Computed values

Crystal; Symmetry; Case; observed; Functional; Calculated minimum direct band gap [eV]
CdHgS2; R3m, rhombohedral; -; -; mBJ; 1.401
tetragonal BaO2; -; +3% shear strain between [110] and [001]; -; GW (G0W0@PBE); 3.927
diamond (C); -; at 5 GPa; C (diamond, Fd-3m) at ambient pressure: smallest direct gap 7.0 eV (approximate, optical spectrum threshold); LDA; 5.660
Ge2SSe; Pmc21; -; Ge2SSe (alloy, Pnma): smallest direct gap 1.38 eV (polarised absorption and photoreflectance); PBE0@PBE; 2.405
MgGeN2; R-3m; +3% biaxial strain in the (0001) plane, other dimensions held; MgGeN2 (Pna21): band gap 4.28 eV (film, optical transmittance); HSE06@PBE; 3.306
cubic Na3Sb; -; -; Na3Sb (hexagonal, Na3As type, P63/mmc): band gap 1.1 eV (n-type); HSE06@PBE; 1.089
Ga3P2As; I-4m2, tetragonal; -; -; GW (G0W0@PBE); 2.162
InAlN2; R3m, rhombohedral; +1.6% biaxial strain in the (0001) plane, other dimensions held; Al0.5In0.5N (alloy, wurtzite, P63mc): optical gap 2.56 eV (film, sputtered on sapphire, degenerate n-type 10^20-10^21 cm-3, Burstein-Moss shifted); HSE06@PBE; 1.843
HfO2; Pca2_1, orthorhombic; (010) surface plane, 15.2 Å film; bulk HfO2 (monoclinic, P21/c): smallest direct gap 5.61 eV (powder, 300 K, diffuse reflectance); HSE06@PBE; 5.340
Na3ScF6; P2_1/c, monoclinic; +2% biaxial strain in the (001) plane; -; PW91; 6.960
ScAlN2; P3m1, trigonal; -; -; HSE06; 4.573
rock-salt BaTe; -; +0.75% uniaxial strain along [001]; -; GW (G0W0@PBE); 2.866
GaAlAsSb; R3m, rhombohedral; -; -; SCAN; 0.734
half-Heusler TiCoSb; -; -; -; WC; 1.804
HgZnS2; P3m1, trigonal; -; -; PBE; 0.371
InGa2AlAs4; P-4m2, tetragonal; -; -; GW (G0W0@PBE); 1.100
rock-salt PbTe; -; at 2 GPa; PbTe (rocksalt, Fm-3m) at ambient pressure: smallest direct gap 0.32 eV (300 K, direct); PBE; 0.619
Ga4Te2SeS; -; nanosheet, +2% uniaxial strain along a shortest lattice vector; -; LDA; 1.483
defect chalcopyrite ZnGa2Te4; -; on the lattice of CdGa2Te4; unstrained ZnGa2Te4 (defect chalcopyrite, I-4): band gap 1.35 eV (298 K, structure uncertain); PBE; 0.815
wurtzite ZnS; P6_3mc, hexagonal; started as wurtzite; band gap 3.91 eV (2H, 2 K, gap at Gamma); PBEsol; 2.155
GeSi4C5; P3m1, trigonal; -; -; PBE; 2.851
Li2CN2; I4/mmm, tetragonal; -; -; HSE06@PBE; 4.830
marcasite-type FeSe2; Pnnm, orthorhombic; +1.2% biaxial strain in the (100) plane; -; HSE06; 2.130
CaAlSiH; P3m1; -2% biaxial strain in the (0001) plane; -; HSE06@PBE; 1.848